cadmium zinc oxide (CdZn<sub>3</sub>O<sub>4</sub>) (space group #160), -2.4% (11-20) biaxial strain by HSE06 -> calculated energy gap 1.68 eV [experimental value: CdZn3O4 (alloy, P63mc): band gap = 2.46 eV (film, near-band-edge luminescence)]
sodium scandium vanadium chloride (NaScVCl<sub>6</sub>) (space group #163) by HSE06 -> calculated energy gap 3.28 eV
cesium hexachlorozirconate (space group #164) by WC -> calculated energy gap 3.58 eV [experimental value: Cs2ZrCl6 (Fm-3m): optical gap = 4.77 eV (nanostructure, UV-visible absorption onset)]
C<sub>9</sub>H<sub>16</sub>Cl<sub>2</sub>NO<sub>8</sub>Pr (space group #2) by HSE06 (remark: 4f levels left out) -> calculated energy gap 4.38 eV